As measured, BaRh2Ge4S6 (Pbca) has a volume of 19.70 Å³/atom (293 K, diffraction). r²SCAN gives BaRh2Ge4S6 (space group Pbca) a V/N of 20.0 A^3/atom. PET-OMat-S (machine-learned potential) predicts that Cr8Al (space group I4/mmm, no. 139) (+0.5% strain applied along the [001] axis) has a V/N of 11.9 A^3/atom. SevenNet-0 (machine-learned potential) predicts that BaSr2SnO (space group P4/mmm, no. 123) has a V/N of 29.8 A^3/atom. MACE-MPA-0 (machine-learned potential) gives Cu2NiSiO4 (space group P2/m, no. 10) (+0.8% strain applied along the [001] axis) a V/N of 10.6 A^3/atom. SCAN gives Zr3Cu2AuAl3 (space group P-62m) a V/N of 17.0 A^3/atom. In the lab, ZnO (P63mc) shows a volume of 11.90 Å³/atom (293 K, diffraction). r²SCAN gives zinc oxide (space group I4/mcm, no. 140) a V/N of 12.7 A^3/atom. r²SCAN gives Sc4S3 (space group Cmmm, no. 65) (-3% (001) biaxial strain) a V/N of 18.5 A^3/atom. r²SCAN predicts that TiPdSi2 (space group P4/mmm, no. 123) has a V/N of 14.0 A^3/atom. r²SCAN predicts that Y2Co3RuSi4 (space group P-4m2, no. 115) (remark: doubtful) has a V/N of 15.1 A^3/atom. r²SCAN gives La2Pt4Ga3Sb (space group P-4m2, no. 115) a V/N of 20.4 A^3/atom. r²SCAN predicts that MnNi4Ga3 (space group R-3m, no. 166) has a V/N of 12.0 A^3/atom. r²SCAN+D4 gives AsTe2 (space group C2, no. 5) a V/N of 32.7 A^3/atom.